DFT results

According to r2SCAN+rVV10, RbHoCdSe3 (space group Cmcm) has a cell volume per atom of 29.1 Å³ per atom.
According to r2SCAN, monoclinic Ba$_4$MgAu (space group P2$_1$/m) has a cell volume per atom of 46.2 Å³ per atom.
According to PBEsol, rhombohedral Na$_4$HgP$_2$ (space group R$\bar{3}$m) has a cell volume per atom of 25.9 Å³ per atom. Experiment gives it a volume of 26.32 Å³/atom (diffraction).
According to revPBE, NaCl-type lutetium nitride has a cell volume per atom of 13.8 Å³ per atom. When it is measured, the volume is 13.53 Å³/atom (diffraction).
According to HSE06, orthorhombic CaMgSeS (space group Amm2) (ε_[010] = -3.6%, uniaxial) has a cell volume per atom of 23.5 Å³ per atom.
According to PBEsol, tetragonal ZnSiN$_2$ (zinc silicon nitride) (space group I$\bar{4}$2d) (pressure: 2.5 GPa) has a cell volume per atom of 10.1 Å³ per atom.
According to r2SCAN, cubic U$_3$Pt$_3$Sb$_4$ (space group I$\bar{4}$3d) has a cell volume per atom of 23.4 Å³ per atom.
At the r2SCAN level, tetragonal Co$_2$PdAl$_3$ (space group P4/mmm) shows a cell volume per atom of 12.4 Å³ per atom.